Simulation summary

We ran DFT-HSE06 on O_i in non-crystalline O0.6Zn0.2Sn0.2 (remark: this method missed its lab check; a learned potential made the glass) and found that its 1σ site-to-site variation in the vertical trap level above E_V, charge state change -2 to -1 is 0.11 eV.
When Y3MnO6 (P1) is calculated with r2SCAN+U, the ρ is 5.18 g cm⁻³ and the E_compound − E_competing phases is 122 meV per atom.
We ran DFT-r2SCAN on Sc5AsS5 (C2/m) and found that its occupied S 3p band center relative to the Fermi level is -4.56 eV.
We ran DFT-r2SCAN on CuTcO4Br (P-1) and found that its total magnetic moment per atom is 0.0 Bohr magnetons per atom.
When Rh3Ir2Pd (P4/mmm) is calculated with DFT-r2SCAN, the ρλ figure of merit along the worst transport axis is 6.72 ×10⁻¹⁶ Ω m².
When Mo2MnB2 (Immm) is calculated with DFT-r2SCAN, the real part ε_1 of the complex permittivity for 633 nm light is 1.5 and the imaginary part of the relative permittivity at 633 nm is 26.
When Ba3SrTe4 (Cmmm) is calculated with r2SCAN+rVV10, the Ba RMS displacement per axis at 0 K is 0.041 Å, the Sr RMS displacement per axis at 0 K is 0.047 Å and the Te RMS displacement per axis at 0 K is 0.042 Å.
When BaSn3Te4 (Cmmm) is calculated with r2SCAN + spin-orbit coupling (remark: The undoped crystal's own electrons and holes change the coefficient by 10 μV/K or more up to 10¹⁸ per cm³ at 600 K and up to 10¹⁹ at 900 K, and the second set's often at heavier doping and lower temperature too. Those values, of which some even have their sign reversed, hang on the gap, and on giving electrons and holes the same relaxation time. r2SCAN usually makes a gap too narrow. HSE06 gives these bands a gap of 0.41 eV), the conductivity-to-relaxation-time ratio (undoped, a direction, 300 K) is 0.0042 ×10¹⁸ per Ω m s, the conductivity-to-relaxation-time ratio (undoped, a direction, 600 K) is 0.16 ×10¹⁸ per Ω m s, the conductivity-to-relaxation-time ratio (undoped, a direction, 900 K) is 0.91 ×10¹⁸ per Ω m s, the conductivity-to-relaxation-time ratio (undoped, b direction, 300 K) is 0.0039 ×10¹⁸ per Ω m s, the conductivity-to-relaxation-time ratio (undoped, b direction, 600 K) is 0.13 ×10¹⁸ per Ω m s and the conductivity-to-relaxation-time ratio (undoped, b direction, 900 K) is 0.76 ×10¹⁸ per Ω m s.
We ran DFT-PBEsol on LiAgCuTaTe4 (P222) (remark: doubtful) and found that its directional harmonic mean hole mass ⟨1/m_h*⟩⁻¹ is 0.457 m₀.
When Ge2Ta2O8(SO4) (Cc) is calculated with DFT-r2SCAN, the hole–LO-phonon Fröhlich coupling α_h is 9.03 and the ⟨ħω_LO⟩ is 69 meV.
We ran DFT-HSE06 on BiAlO3 (R-3c) and found that its calculated E_g^dir is 3.693 eV.
When NpGa3 (P4/mmm) is calculated with DFT-r2SCAN (remark: not the ground state), the electronic DOS in a window of about ±0.4 eV centered on the Fermi energy is 0.908 states/eV per atom and the highest spin magnetic moment among all atomic sites is 3.561 μ_B. Experiment gives NpGa3 (Pm-3m) an ordered moment of 1.56 μB (polycrystal, for Np, 237Np Mössbauer hyperfine field).
We ran r2SCAN+U on Rb2AgPuBr6 (P21/c) and found that its principal EFG component V_zz at the Rb site is -1.08 ×10²¹ V/m², its η_Q(Rb) is 0.76, its magnitude of the Rb quadrupole coupling constant is 3.49 MHz, its Rb NQR frequency ν_NQR (highest line) is 1.90 MHz, its principal EFG component V_zz at the Ag site is -1.67 ×10²¹ V/m² and its η_Q(Ag) is 0.53.
When Li3CrU2S6 (P-1) is calculated with DFT-r2SCAN, the local magnetic moment on Cr is 3.45 μ_B and the local magnetic moment on U is 2.26 μ_B.
When HgZn5S5Se (P3m1) (-2.4% uniaxial deformation along [0001], cell otherwise fixed) is calculated with DFT-r2SCAN, the calculated electronic band gap is 1.6 eV.
When SnCO3 (Pnma) is calculated with DFT-HSE06, the calculated electronic band gap is 3.7 eV.
When Cd4LaY (F-43m) is calculated with DFT-r2SCAN, the formation energy is -0.4 eV per atom.
We ran r2SCAN+rVV10 on the (10-13) surface of TmAgSn (P63mc) and found that its surface energy σ is 1.4 J/m².
When Ca3Ni2Al7 (R-3m) is calculated with DFT-r2SCAN, the imaginary part of the interband dielectric function at 3 eV is 15 and the imaginary part of the interband dielectric function at 5 eV is 6.2.
When LiCu3Tc6Te3S8 (R-3c) is calculated with MPB, on r2SCAN with the gap of HSE06, the smallest centre-to-centre separation of a waveguide pair at λ = 1310 nm is 832 nm.
When a-Cu42Hf58 is calculated with DFT-r2SCAN (remark: a learned potential made the glass; not converged), the thermopower at 300 K is 3.5 μV/K.
We ran r2SCAN+rVV10 on Ba2BeP2 (Ibam) (at T = 300 K) and found that its phonon frequency below which 50% of the heat is carried is 46 cm⁻¹ and its phonon frequency below which 90% of the heat is carried is 104 cm⁻¹.
When MnIn(BF4)F2 (C2) is calculated with r2SCAN+U, the elastic constant C46 is 3.0 GPa.
When B1 TaC (under uniaxial strain of -1.5% in the [111] direction) is calculated with DFT-HSE06 (remark: without LO-TO splitting), the highest phonon wavenumber at q = 0 (without LO–TO splitting) is 584 cm⁻¹.
We ran optB88-vdW on SbNSe (P21/c) (+2% biaxial strain in the (001) plane, other dimensions held) and found that its directional harmonic mean hole mass ⟨1/m_h*⟩⁻¹ is 0.324 m₀.
When CdSiSb2 (I-42d) (temperature: 300) is calculated with Boltzmann equation in PET-MAD, on a structure that the potential relaxed and DFT didn't, the off-diagonal share of the lattice thermal conductivity at 300 K in an MLIP-based BTE calculation is 1.21 %, the Γ_4ph/Γ_total of heat-carrying modes (300 K, BTE, ML potential) is 16.2 %, the phonon mean free path at 50% cumulative lattice thermal conductivity at 300 K (BTE, machine-learning potential) is 210.6 nm, the lattice thermal conductivity κ_a at 300 K (Boltzmann transport, ML potential) is 8.03 W/m·K, the lattice contribution to the thermal conductivity along b at 300 K (Boltzmann transport, ML interatomic potential) is 8.03 W/m·K and the κ_ph ∥ c (300 K, BTE, ML potential) is 7.55 W/m·K.
When Cs3Bi7Se12 (Cm) is calculated with r2SCAN+rVV10 with the gap of HSE06, with independent particles, the k (film, λ = 193 nm) is 1.17 and the film refractive index at 193 nm is 0.94.
We ran HISS on Hf2SnS2Se4 (P3m1) and found that its calculated E_g^dir is 2.369 eV.
When Cs3HSe2O8 (C2/c) is calculated with DFT-r2SCAN, the formation energy is -1.4 eV per atom.
When V2OF4 (C2/c) is calculated with r2SCAN+U, the total magnetic moment per atom is 0.0 Bohr magnetons per atom.
When Ni3TeO6 (R3) is calculated with revPBE, the longitudinal sound speed c_l is 6.25 km/s, the speed of sound (shear) is 3.31 km/s and the Debye temperature is 496 K.
When Br_F (2-fold site) in SrYF5 (C2/c) (1 in every 20 substituted) is calculated with DD-r2SCANH, the calculated largest gap near E_F is 9.973 eV and the calculated gap between the highest occupied and lowest unoccupied levels is 9.973 eV.